First-principles data

- skutterudite iridium triphosphide, germanium at the phosphorus position: DD-RSH-CAM ε(-/0) − Ev 0.00 eV, Ec − ε(-/0) 0.51 eV
- Ca₂Zn₃Sn₆(021) surface (#63): r2SCAN specific surface energy 0.67 J/m^2
- Ag₂HfF₆ (#189), sulfur at the fluorine position, 3g site at (0.66, 0, 0.5), under growth conditions most favorable to the defect: r2SCAN with HSE06 band edges midgap formation energy 3.27 eV
- Sc₂Se₃ (scandium sesquiselenide) (#70), magnesium at the scandium position, 16g site at (0.12, 0.12, 0.38), under growth conditions most favorable to the defect: r2SCAN with HSE06 band edges ΔEf(q = 0) with the Fermi energy at the VBM 0.90 eV, ΔEf(q = -1) with the Fermi energy at the VBM 0.92 eV
- NiAs-type titanium monosulphide, 600 K: r2SCAN median mean free path of heat-carrying phonons 17 nm, median speed of heat-carrying phonons 4.1 km/s, median lifetime of the phonons responsible for heat conduction 4.1 ps
- AcMnO₃ (#221): r2SCAN maximum local magnetic moment 3.39 Bohr magnetons, saturation magnetic polarisation Js 0.75 T, magnitude of the spin polarisation P at the Fermi energy 100 %, energetic preference for ferromagnetism over the lowest-lying alternative ordering 31 meV per magnetic atom
- FeGa₂Cl₈ (#15): r2SCAN+U+rVV10 m*_DOS (electrons) 13 m_e, conduction band effective density of states Nc at 300 K 1.2e+21 per cm³, separation between the lowest conduction band and the next one of the same spin 0.17 eV, hole DOS mass mdh 19 m_e, NV (300 K) 2.2e+21 per cm³, ΔE to next VB (same spin) 0.52 eV
- K2SnCl6 (P21/c), holes: HSE06 + SOC maximum power factor per unit relaxation time (PF/τ) at 300 K 14 ×10¹⁰ W/(m K² s), maximum power factor per unit relaxation time (PF/τ) at 600 K 18 ×10¹⁰ W/(m K² s), maximum power factor per unit relaxation time (PF/τ) at 900 K 19 ×10¹⁰ W/(m K² s)
- Al₄C₂SeS (#82), 600 K: r2SCAN lattice contribution to the thermal conductivity 15 W/(m·K), lattice thermal conductivity κ_pure of isotopically pure material 16 W/(m·K), phonon thermal conductivity κph in grains of size 100 nm 9.1 W/(m·K), lattice component of thermal diffusivity 6.3 mm²/s, constant-volume volumetric heat capacity ρc_v 2.40 MJ/(m³ K), heat-capacity-weighted anharmonic linewidth-to-frequency ratio in percent 0.92
- SrAg2ZnF6 (P21/c): r2SCAN Vzz(Ag) -4.30 ×10²¹ V/m², Ag quadrupolar asymmetry parameter ηQ 0.66, Vzz(Sr) 3.25 ×10²¹ V/m², Sr quadrupolar asymmetry parameter ηQ 0.27, magnitude of the Sr quadrupole coupling constant 23.9 MHz, highest nuclear quadrupole resonance frequency of strontium 3.97 MHz
- AsSeI (#14), hole-type charge carriers: HSE06 + SOC maximum power factor per unit relaxation time (PF/τ) at 300 K 12 ×10¹⁰ W/(m K² s), maximum power factor per unit relaxation time (PF/τ) at 600 K 19 ×10¹⁰ W/(m K² s), maximum power factor per unit relaxation time (PF/τ) at 900 K 27 ×10¹⁰ W/(m K² s)
- La₂ZrIr₃Ge₄ (#115): r2SCAN optical absorption per unit volume of a small spherical particle in water between 400 and 700 nm 16 μm²/μm³, optical absorption per unit volume of a small spherical particle in water between 700 and 1350 nm 7.1 μm²/μm³
- Hg₃BeSe₂Te₂ (#160): PET-MAD-S 1.6 (machine-learned potential) (remark: without LO-TO splitting) highest optical phonon frequency at Γ 492 cm-1
- tetragonal caesium superoxide, biaxial ε∥ = +2.4%, (001) plane: r2SCAN atomic volume 24.1 A^3/atom; vs lab value: unstrained CsO2 (I4/mmm): volume = 24.55 Å³/atom (diffraction)
- YNi2Al (Pmma): r2SCAN absorptive part of the interband relative permittivity at 0.5 eV 79, absorptive part of the interband relative permittivity at 0.75 eV 55, absorptive part of the interband relative permittivity at 1 eV 40, absorptive part of the interband relative permittivity at 1.25 eV 31, absorptive part of the interband relative permittivity at 1.5 eV 25, absorptive part of the interband relative permittivity at 2 eV 16
- BaMg4GeSi2 (P4/mmm), neutral Ba vacancy, 32-atom cell: r2SCAN mean outward NN displacement Δr around the defect -0.049 Å, largest host-atom relaxation distance 0.118 Å
- Sn₄AsSe₇ (#8): r2SCAN+rVV10 ΔHf -0.35 eV/atom
- BaSrAg₂Au₂Sn₂Se₈ (#3), biaxial ε∥ = -1%, (001) plane: HSE06 a-axis length 6.944 Å, cell parameter along the b axis 8.172 Å, cell length c 8.169 Å, density 6.115 g/cc, ⟨dNN⟩ 2.590 Å, shortest Se–neighbor distance in the first coordination shell 2.439 Å
- Ag₂CrO₂(PO₄) (#12): r2SCAN+U average spin moment per Cr atom including induced moments 1 Bohr magnetons
- SbAs3 (R-3m): r2SCAN+rVV10 Vzz(Sb) -3.99 ×10²¹ V/m², Sb quadrupolar asymmetry parameter ηQ 0.00, magnitude of the Sb quadrupole coupling constant 52.4 MHz, highest nuclear quadrupole resonance frequency of antimony 15.7 MHz, Vzz(As) -6.42 ×10²¹ V/m², As quadrupolar asymmetry parameter ηQ 0.80
- CaMg₂Cu (#63): r2SCAN reflectance (λ = 450 nm) 76 %, reflectance (λ = 550 nm) 69 %, reflectance (λ = 633 nm) 63 %, reflectance (λ = 650 nm) 65 %
- ZnSnTeO₆ (#150), hole-type charge carriers: HSE06 + SOC S at carrier concentration 1e+18 cm⁻³ and T = 600 K 815 μV K⁻¹, S at carrier concentration 1e+19 cm⁻³ and T = 600 K 617 μV K⁻¹, S at carrier concentration 1e+20 cm⁻³ and T = 600 K 419 μV K⁻¹, S at carrier concentration 1e+21 cm⁻³ and T = 600 K 225 μV K⁻¹
- Sr2Pt6GeSi (C2/m): r2SCAN Drude plasma frequency 3.53 eV, square root of the mean-square Fermi velocity 6.14 ×10⁵ m/s, λ × ρ0 25.5 ×10⁻¹⁶ Ω m², minimum plasma energy ħω_p 3.19 eV, maximum Drude plasma frequency 3.72 eV, product of bulk resistivity and mean free path (ρ0λ) along the optimal axis 22.1 ×10⁻¹⁶ Ω m²
- Cu₂AsPO₇ (#8): r2SCAN elastic stiffness C46 16.1 GPa
- V5Si3 on GaSb(001): r2SCAN with HSE06 band edges (remark: this method failed its lab check) Schottky barrier Φn 0.48 eV, Schottky barrier Φp 0.06 eV
- Zr3Pd2 (P4/mbm): r2SCAN (remark: elastically unstable) elastic stiffness C11 144 GPa, elastic stiffness C12 161 GPa, elastic stiffness C13 115 GPa, elastic stiffness C33 169 GPa, elastic stiffness C44 48.1 GPa, elastic stiffness C66 48.4 GPa
- Ag₂MnCr₂Se₆(010) surface (#12), outermost layer CrSe₂, subsurface Ag, from the bulk band edges: HSE06 surface ionization potential (IP) 5.30 eV
- Zr₀.₆₅Co₀.₃₅ amorphous alloy: r2SCAN (remark: a learned potential made the glass; this method failed its lab check) lattice thermal conductivity κL at 300 K 0.63 W/(m·K)
- γ-copper monoiodide (#216): r2SCAN optical dielectric constant calculated with r2SCAN 5.77; vs lab value: electronic permittivity = 5.5 (optical dielectric constant)
- Na3AsS3 (P213): HSE06 calculated band-gap energy 3.43 eV
- FeBe₃ (#139), spin-unpolarized: r2SCAN shear modulus μ 155 GPa, elastic modulus 360 GPa
- TaNb₅WBi (#25): r2SCAN ΔHf 0.01 eV/atom